{"compound": "monoclinic Y2Cd3Si2", "space_group": "C2/m", "method": "r²SCAN+rVV10", "volume per atom [Å^3/atom]": 21.2}
{"compound": "Co0.75Ga0.25Pt3", "space_group": "Pm-3m", "system": "configurationally random alloy", "method": "r2SCAN meta-GGA", "volume per atom [Å^3/atom]": 14.6}
{"compound": "monoclinic CdNb2O6", "space_group": "C2/m", "method": "CHGNet 0.3.0 (machine-learned potential)", "volume per atom [Å^3/atom]": 14.0}
{"compound": "cubic Mo6SiAs", "space_group": "Pm-3", "method": "BLYP", "volume per atom [Å^3/atom]": 15.7}
{"compound": "tetragonal Hf3Mn2Ag", "space_group": "P4/mmm", "method": "vdW-DF2", "volume per atom [Å^3/atom]": 18.3}
{"compound": "MgBe2Se3", "space_group": "Cmc21", "method": "r²SCAN+rVV10", "volume per atom [Å^3/atom]": 19.7}
{"compound": "tetragonal MnFe2Si", "space_group": "P4/mmm", "method": "r2SCAN meta-GGA", "remark": "doubtful", "volume per atom [Å^3/atom]": 11.8, "experiment": "MnFe2Si (Fm-3m): volume 10.92 Å³/atom (diffraction)"}
{"compound": "trigonal YPdPt2Si2", "space_group": "P-3m1", "method": "r2SCAN meta-GGA", "volume per atom [Å^3/atom]": 16.9}
{"compound": "BaLaCu4", "space_group": "P6/mmm", "method": "rev-vdW-DF2", "volume per atom [Å^3/atom]": 22.4}
{"compound": "monoclinic AgAlTeS", "space_group": "Cc", "method": "r²SCAN+rVV10", "volume per atom [Å^3/atom]": 25.2}
{"compound": "triclinic Zn5O2(AsO4)2", "space_group": "P-1", "method": "r²SCAN+U+rVV10", "volume per atom [Å^3/atom]": 11.1}
{"compound": "CdHgC2N4", "space_group": "P-3m1", "system": "3 + 3 superlattice", "method": "DFT (PBEsol)", "volume per atom [Å^3/atom]": 13.4}